Within DFT (PBEsol), B1 HfC is found to have a coefficient of linear expansion at 300 K averaged over the three principal axes of 5.349 ×10⁻⁶ K⁻¹, a Grüneisen γ(300 K) of 1.601, a constant-pressure heat capacity at 300 K of 37.90 J/(mol K) and a 298.15 K entropy of 38.86 J/(mol K). As measured, HfC (Fm-3m) has a linear thermal expansion coefficient of 6.6 10⁻⁶/K (fcc), a heat capacity of 36.2 J/(mol K) (ceramic) and a standard entropy of 41.21 J/(mol K) (298 K).

B3 AlSb was studied in DFT (PBEsol), where its coefficient of linear expansion at 300 K averaged over the three principal axes equals 3.958 ×10⁻⁶ K⁻¹, its Grüneisen γ(300 K) equals 0.497, its constant-pressure heat capacity at 300 K equals 45.64 J/(mol K) and its 298.15 K entropy equals 66.54 J/(mol K). In the lab, it shows a linear thermal expansion coefficient of 4.88 10⁻⁶/K (300 K), a Grüneisen parameter of 0.6 (high-temperature value, thermal expansion), a heat capacity of 47 J/(mol K) (298 K) and a standard entropy of 15.53 cal/(mol K) (298 K).

CdCaC₂O₆ [R3̄] was studied in PET-OMAD-S (machine-learned potential), where its coefficient of linear expansion at 300 K averaged over the three principal axes equals 6.263 ×10⁻⁶ K⁻¹, its Grüneisen γ(300 K) equals 0.690, its constant-pressure heat capacity at 300 K equals 162.7 J/(mol K) and its 298.15 K entropy equals 189.5 J/(mol K).

Within PET-OMAD-S (machine-learned potential), Al₄Os₃Co [Im3̄m] is found to have a coefficient of linear expansion at 300 K averaged over the three principal axes of 7.489 ×10⁻⁶ K⁻¹, a Grüneisen γ(300 K) of 1.776, a constant-pressure heat capacity at 300 K of 178.72 J/(mol K) and a 298.15 K entropy of 209.28 J/(mol K).

Within DFT (PBEsol), rock-salt NbC [Fm3̄m] is found to have a coefficient of linear expansion at 300 K averaged over the three principal axes of 5.386 ×10⁻⁶ K⁻¹, a Grüneisen γ(300 K) of 1.861, a constant-pressure heat capacity at 300 K of 37.34 J/(mol K) and a 298.15 K entropy of 34.12 J/(mol K). Experiment gives it a linear thermal expansion coefficient of 6.5 10⁻⁶/K (face-centred cubic, 293 to 1273 K), a heat capacity of 8.92 cal/(mol K) (298 K) and a standard entropy of 35.4 J/(mol K) (298 K).

MgNa₅ [P6̄2m] was studied in DFT (PBEsol), where its coefficient of linear expansion at 300 K averaged over the three principal axes equals 48.10 ×10⁻⁶ K⁻¹, its Grüneisen γ(300 K) equals 1.214, its constant-pressure heat capacity at 300 K equals 156.24 J/(mol K) and its 298.15 K entropy equals 268.62 J/(mol K).

Rh [Fm-3m] (at 20 GPa) was studied in DFT (PBEsol), where its coefficient of linear expansion at 300 K averaged over the three principal axes equals 5.443 ×10⁻⁶ K⁻¹, its Grüneisen γ(300 K) equals 2.092, its constant-pressure heat capacity at 300 K equals 24.00 J/(mol K) and its 298.15 K entropy equals 27.74 J/(mol K). As measured, Rh (Fm-3m) at ambient pressure has a Grüneisen parameter of 2.26 (at normal volume (V/V0 = 1)), a heat capacity of 25.4 J/(mol K) (283 to 373 K, mean over the range) and a standard entropy of 31.51 J/(mol K) (298 K). As measured, Rh (fcc, Fm-3m) at ambient pressure has a linear thermal expansion coefficient of 8.5 10⁻⁶/K (293 to 373 K).

scheelite WSrO₄ [I4₁/a] was studied in PET-OMAD-S (machine-learned potential), where its coefficient of linear expansion at 300 K averaged over the three principal axes equals 11.54 ×10⁻⁶ K⁻¹, its Grüneisen γ(300 K) equals 1.074, its constant-pressure heat capacity at 300 K equals 117.00 J/(mol K) and its 298.15 K entropy equals 143.94 J/(mol K). Experimentally, it has a linear thermal expansion coefficient of 5.86 10⁻⁶/K (scheelite, in the basal plane, 303 K, X-ray powder diffraction), a heat capacity of 125.5 J/(mol K) (298 K) and a standard entropy of 138 J/(mol K) (tetragonal).

Within PET-OMAD-S (machine-learned potential), B1 KBr is found to have a coefficient of linear expansion at 300 K averaged over the three principal axes of 42.17 ×10⁻⁶ K⁻¹, a Grüneisen γ(300 K) of 1.628, a constant-pressure heat capacity at 300 K of 52.12 J/(mol K) and a 298.15 K entropy of 97.70 J/(mol K). When it is measured, the linear thermal expansion coefficient is 38.5 10⁻⁶/K (cubic, 300 K), the Grüneisen parameter is 1.43 (adiabatic decompression), the heat capacity is 52.3 J/(mol K) (298 K) and the standard entropy is 95.9 J/(mol K) (298.15 K, evaluated compilation).

MoP [P6̄m2] (2 GPa) was studied in DFT (PBEsol), where its coefficient of linear expansion at 300 K averaged over the three principal axes equals 4.945 ×10⁻⁶ K⁻¹, its linear thermal expansion coefficient perpendicular to the c axis at 300 K equals 4.994 ×10⁻⁶ K⁻¹, its CTE ∥ c at 300 K equals 4.847 ×10⁻⁶ K⁻¹, its Grüneisen γ(300 K) equals 1.437, its constant-pressure heat capacity at 300 K equals 42.52 J/(mol K) and its 298.15 K entropy equals 40.46 J/(mol K).

low cristobalite (SiO₂) was studied in DFT (PBEsol) (remark: doubtful: the k-mesh, or the interpolation on it, may be too coarse), where its coefficient of linear expansion at 300 K averaged over the three principal axes equals 29.68 ×10⁻⁶ K⁻¹, its linear thermal expansion coefficient perpendicular to the c axis at 300 K equals 22.44 ×10⁻⁶ K⁻¹, its CTE ∥ c at 300 K equals 44.16 ×10⁻⁶ K⁻¹, its Grüneisen γ(300 K) equals 0.655, its constant-pressure heat capacity at 300 K equals 46.17 J/(mol K) and its 298.15 K entropy equals 47.40 J/(mol K). Experiment gives it a linear thermal expansion coefficient of 12.5 10⁻⁶/K (α-cristobalite, 293 to 373 K), a linear thermal expansion coefficient of 52.7 10⁻⁶/K (low cristobalite, along c, 301 to 491 K), a heat capacity of 10.56 cal/(mol K) (cristobalite (low-temperature form), 298 K) and a standard entropy of 43.4 J/(mol K) (α-cristobalite, 298 K). Experiment gives SiO2 (α-quartz, P3121) a Grüneisen parameter of 0.667 (293 K, from measured expansion, bulk modulus and heat capacity).

Ta [Im3̄m] was studied in PET-OMAD-S (machine-learned potential), where its coefficient of linear expansion at 300 K averaged over the three principal axes equals 7.850 ×10⁻⁶ K⁻¹, its Grüneisen γ(300 K) equals 1.826, its constant-pressure heat capacity at 300 K equals 24.65 J/(mol K) and its 298.15 K entropy equals 43.29 J/(mol K). As measured, it has a linear thermal expansion coefficient of 6.5 10⁻⁶/K (body-centered cubic), a Grüneisen parameter of 1.66 (bcc), a heat capacity of 25.3 J/(mol K) (293 K) and a standard entropy of 9.9 cal/(mol K) (bcc).

B2 TlCa was studied in DFT (LDA), where its coefficient of linear expansion at 300 K averaged over the three principal axes equals 18.61 ×10⁻⁶ K⁻¹, its Grüneisen γ(300 K) equals 1.568, its constant-pressure heat capacity at 300 K equals 50.54 J/(mol K) and its 298.15 K entropy equals 94.08 J/(mol K).

rock-salt PbTe [Fm3̄m] was studied in DFT (LDA), where its coefficient of linear expansion at 300 K averaged over the three principal axes equals 16.36 ×10⁻⁶ K⁻¹, its Grüneisen γ(300 K) equals 1.906, its constant-pressure heat capacity at 300 K equals 50.70 J/(mol K) and its 298.15 K entropy equals 106.58 J/(mol K). Measurements on PbTe (Fm-3m) find a linear thermal expansion coefficient of 19.8 10⁻⁶/K (300 K), a Grüneisen parameter of 2.03 (rocksalt, temperature-independent value, diffraction), a heat capacity of 50.7 J/(mol K) (NaCl type, 300 K) and a standard entropy of 110.1 J/(mol K) (298 K).

Within PET-OMAD-S (machine-learned potential), rock-salt NaBr [Fm3̄m] is found to have a coefficient of linear expansion at 300 K averaged over the three principal axes of 40.77 ×10⁻⁶ K⁻¹, a Grüneisen γ(300 K) of 1.661, a constant-pressure heat capacity at 300 K of 51.56 J/(mol K) and a 298.15 K entropy of 86.70 J/(mol K). Experiment gives it a linear thermal expansion coefficient of 43 10⁻⁶/K (NaCl type), a Grüneisen parameter of 1.65 (NaCl structure, from thermal data), a heat capacity of 51.4 J/(mol K) (298 K) and a standard entropy of 86.8 J/(mol K) (298.15 K, evaluated compilation).

Within PET-OMAD-S (machine-learned potential), KI [Fm3̄m] is found to have a coefficient of linear expansion at 300 K averaged over the three principal axes of 40.09 ×10⁻⁶ K⁻¹, a Grüneisen γ(300 K) of 1.494, a constant-pressure heat capacity at 300 K of 52.00 J/(mol K) and a 298.15 K entropy of 109.90 J/(mol K). Experiment gives it a linear thermal expansion coefficient of 43 10⁻⁶/K (313 K), a Grüneisen parameter of 1.47 (283 K), a heat capacity of 52.9 J/(mol K) (298 K) and a standard entropy of 24.9 cal/(mol K) (298 K).